Simulation summary

According to r2SCAN meta-GGA, tetragonal lithium bismuth oxide Li3BiO4 (P42/mnm) has an E_hull of 0.0 meV atom⁻¹, an atomization energy per atom of 3.97 eV atom⁻¹, a density of 6.08 g cm⁻³ and a formation enthalpy with spin-orbit coupling of -1.618 eV atom⁻¹.
At the r2SCAN meta-GGA level, Sc5TeSe4 (Immm) shows a σ_abs/V for a small spherical nanoparticle in water at λ = 400–700 nm of 33 μm²/μm³ and a σ_abs/V for a small spherical nanoparticle in water at λ = 700–1350 nm of 12 μm²/μm³.
At the HSE06 hybrid DFT level, a (011) slab of orthorhombic Sr(N3)2 (Fddd) (outermost layer N, subsurface N, N and Sr, from the bulk band edges) shows a surface ionisation energy of 7.19 eV.
At the r2SCAN meta-GGA level, tetragonal Fe3Co2 intermetallic (I4/mmm) shows a Fermi-level density of states of 0.34 per eV per atom.
According to HSE06 hybrid DFT, monoclinic K2Ce(NO3)6 (P21/c) has a computed band-gap energy of 3.21 eV.
According to r2SCAN meta-GGA, orthorhombic rubidium zinc sulfide Rb2Zn3S4 (Ibam) (at 300 K) has a lattice thermal conductivity along the a axis within a single 100 nm grain of 1.5 W/mK, a lattice thermal conductivity κL of an individual 100 nm crystallite along the b axis of 1.3 W/mK and an intragranular κ_lat along the c axis (grain size 100 nm) of 0.79 W/mK.
According to r²SCAN+rVV10, monoclinic yttrium rhodium gold telluride Y6Rh2AuTe3 (C2/m) has a modulus of rigidity (G) of 30.5 GPa, a modulus of elasticity in tension of 79.8 GPa, a Poisson's ratio ν of 0.31, a density of 6.84 g cm⁻³, a K of 68.4 GPa and a universal anisotropy of 1.2.
At the r²SCAN+rVV10 with HSE06 band edges level, Cd vacancy in MgHgCd2S4 (I-42m) shows a zero-phonon line energy E_ZPL for capture of a hole by the defect with charge +1 of 1.13 eV and a Franck–Condon shift for hole capture at charge +1 of 1.56 eV.
At the r2SCAN meta-GGA level, tetragonal La2Zn2SbAsO2 (P4mm) shows an in-plane (ab) electron effective mass of 0.15 m_e and a c-axis electron effective mass of 1.6 m_e.
As measured, Ca2SnO4 (Pbam) has a = 5.75, b = 9.699, c = 3.266 Å (orthorhombic Pb2PtO4-type, powder XRD, on the paper's own axes). According to r2SCAN meta-GGA, orthorhombic calcium tin oxide Ca2SnO4 (Pbam) has a density of 4.790 g cm⁻³, a mean distance to the closest neighbouring atom of 2.154 angstrom, a unit cell dimension a of 5.745 angstrom, a unit-cell parameter b of 9.713 angstrom, a lattice constant c of 3.266 angstrom and a mean distance between the calcium site and the 6 closest atoms of 2.382 angstrom.
According to r2SCAN meta-GGA, tetragonal strontium palladium copper arsenide Sr2Pd4CuAs3 (P-4m2) has a magnitude of the Cu quadrupole coupling constant of 15.3 MHz and a highest NQR transition frequency for Cu of 7.67 MHz.
At the HSE06 hybrid DFT level, orthorhombic Pb2Zn3S2Se3 (Imm2) shows a volume of 27.1 A^3/atom.
According to r2SCAN meta-GGA, monoclinic gold oxide AuO (C2/c) has a stiffness coefficient c11 of 168 GPa, a stiffness coefficient c12 of 76.5 GPa, a stiffness coefficient c13 of 93.1 GPa, a stiffness coefficient c22 of 58.7 GPa, a stiffness coefficient c23 of 63.9 GPa and a stiffness coefficient c33 of 193 GPa.
At the r²SCAN+rVV10 level, monoclinic thallium strontium plutonium sulfide Tl2SrPuS4 (P2/m) shows an average atomic basin volume of thallium from Bader analysis of 30.7 Å^3, an average atomic basin volume of strontium from Bader analysis of 18.4 Å^3, an average atomic basin volume of plutonium from Bader analysis of 19.3 Å^3 and an average atomic basin volume of sulfur from Bader analysis of 30.0 Å^3.
According to r2SCAN meta-GGA, NiAgZn2 (R-3m) has a L* (CIELAB colour) of 78, a CIELAB a* of 5, a b* (CIELAB color) of -4 and a chroma C* of 7.
At the r²SCAN+rVV10 with HSE06 band edges level, the H interstitial in α-V2O5 (Pmmn) (in the growth that favours it most) shows a defect formation energy at the valence band maximum (q = +1) of -2.26 eV and a defect formation energy at the valence band maximum (q = 0) of 0.20 eV.
At the r2SCAN meta-GGA level, tetragonal europium ruthenium rhodium germanide EuRuRhGe2 (I-4m2) shows a principal EFG component Vzz at the Eu site of -14.4 ×10²¹ V/m², an asymmetry parameter of the electric field gradient at Eu of 0.00, a magnitude of the Eu quadrupole coupling constant of 315 MHz, a highest NQR transition frequency for Eu of 94.4 MHz, a principal EFG component Vzz at the Ru site of 1.18 ×10²¹ V/m² and an asymmetry parameter of the electric field gradient at Ru of 0.00.
According to DFT (PBEsol), tetragonal VMnAl2 intermetallic (P4/mmm) has a magnetic moment per atom of 0.56 μB per atom.
At the r2SCAN meta-GGA level, orthorhombic palladium zinc phosphide Pd5Zn2P (Pbam) shows a compression modulus of 152 GPa.
According to r2SCAN meta-GGA, rock-salt YS (Fm-3m) has an avg. Bader charge (Y) of 1.73 e and an avg. Bader charge (S) of -1.73 e.
According to HSE06 fit to orders, Monte Carlo, rhombohedral zirconium vanadium oxide ZrVO3 (R3c) (transition: Néel) has a T_N (HSE06, fit to magnetic configurations) of 117 K.
At the r²SCAN+U level, double perovskite Sm2NiMnO6 (at 300 K) shows a phonon thermal conductivity along the a axis of 6.9 W/mK, a κph ∥ b of 5.9 W/mK and a lattice thermal conductivity along the c axis of 7.5 W/mK.
At the r²SCAN with HSE06 band edges level, a vacant O site in scheelite-type ScVO4 shows a zero-phonon line energy E_ZPL for capture of a hole by the defect with charge +1 of 2.48 eV, a Franck–Condon shift for hole capture at charge +1 of 1.03 eV, an average vibrational quantum for hole capture by a center of charge +1 of 68 meV, a crossing-point barrier for nonradiative multiphonon hole capture by the center in charge state +1 of 0.52 eV, a free-to-bound emission peak (radiative hole capture, initial q = +1) of 1.46 eV and a full width at half maximum of the emission band at 300 K for hole capture at charge +1 of 0.67 eV.
According to HSE06 hybrid DFT, AgIn27As27I (R3) has a ΔEf of -0.33 eV atom⁻¹.